Computed values

## tetragonal HfZr3O8 [I-42m]
r2SCAN+rVV10 results
calculated Eg: 4.7 eV

## rhombohedral Ba3V2O8 [R-3m]
DFT-HSE06 results
calculated Eg: 5.5 eV
experiment: optical gap 4.0 eV (rhombohedral, fundamental absorption boundary, optical absorption)

## monoclinic LiSc2TaO6 [P21/c]
DD-r2SCANH results
calculated Eg: 6.5 eV

## rucklidgeite (PbBi2Te4)
r2SCAN+rVV10 results
calculated Eg: 0.8 eV
experiment: band gap 0.23 eV (an indirect gap, at 17 K, by angle-resolved photoemission, on a single crystal)

## monoclinic RbMnF4 [P21/c]
DFT-HSE06 results
calculated Eg: 3.8 eV

## Na2Ga2S3Se [C2]
DFT-HSE06 results
calculated Eg: 3.5 eV

## RbHSO3 [P-1]
B3LYP results
calculated Eg: 6.7 eV

## tetragonal Sc2AgZn2 [P4/mbm]
DFT-r2SCAN results
calculated Eg: 0.0 eV

## monoclinic C4H5F2NO2 [P21/c]
r2SCAN+rVV10 results
calculated Eg: 6.1 eV

## ErCuSn [P63/mmc]
DFT-HSE06 results
remark: 4f levels left out
calculated Eg: 0.0 eV

## YLi5F8 [I-4m2], on the lattice of LaLi5F8
r2SCAN+SOC results
calculated Eg: 8.1 eV

## tetragonal CdSc2O4 [P-42m], fixed CdGa2O4 cell
B3LYP results
calculated Eg: 4.6 eV

## tetragonal VNiIrGa [I-4m2]
DFT-r2SCAN results
calculated Eg: 0.0 eV

## alpha-PbO [P4/nmm], +2.25% shear strain between [100] and [001]
rVV10 results
remark: doubtful: the k-points may have missed a band edge, or a crossing of bands
calculated Eg: 1.2 eV
experiment: unstrained PbO (tetragonal, P4/nmm): band gap 1.9 eV (indirect)

## orthorhombic AgMgO2 [Cmmm]
DFT-HSE06 results
calculated Eg: 0.4 eV

## monoclinic Rb2CO3 [P21/c]
DFT-HSE06 results
calculated Eg: 5.0 eV